compound, space group, case, theory, remark, result, experiment
InCdAs2, P2/m, -, HSE03, -, calculated E_gap 0.00 eV, -
cubic LaMn7O12, -, P = 4 GPa, HSE06, -, largest atomic spin magnetic moment 3.935 μ_B, "LaMn7O12 (monoclinic quadruple perovskite I2/m, C2/m) at ambient pressure: ordered moment 3.86 μB (for Mn, 1.5 K, neutron powder diffraction)"
LaZn2Si2, P4/mmm, -, r2SCAN, -, V_zz at the La nucleus 6.00 ×10²¹ V/m²; η of the EFG at La 0.00; unsigned quadrupole coupling constant (QCC) of La 29.9 MHz; highest zero-field quadrupole resonance frequency of the La nuclei 6.41 MHz; V_zz at the Zn nucleus 3.13 ×10²¹ V/m²; η of the EFG at Zn 0.82, -
hexagonal Si3N4(10-10) covered by orthorhombic YGe(010), -, -, r2SCAN+rVV10, -, shortest interatomic distance across the interface 2.27 Å; interface dipole (ID) -3.14 eV, -
Mg3TiRh4, P4/mmm, -, PET-OMat-S (machine-learned potential), -, lowest zone-center optical phonon frequency (negative if imaginary) 114.6 cm^-1, -
Ni3GaN(100), Pm-3m, -, r2SCAN, "on the NiGa side of (100), C next to Ni, O to Ga and Ni", CO2 dissociated-state energy with the fragments next to each other (r2SCAN meta-GGA) -0.40 eV, -
NbNi2S3, P21/m, -, r2SCAN+rVV10, -, ΔH_f -0.75 eV/atom, -
Na2PdNpO6, R-3, -, r2SCAN, -, average Bader volume per Na atom 8.3 Å^3; average Bader volume per Pd atom 10.9 Å^3; average Bader volume per Np atom 13.8 Å^3; average Bader volume per O atom 13.5 Å^3, -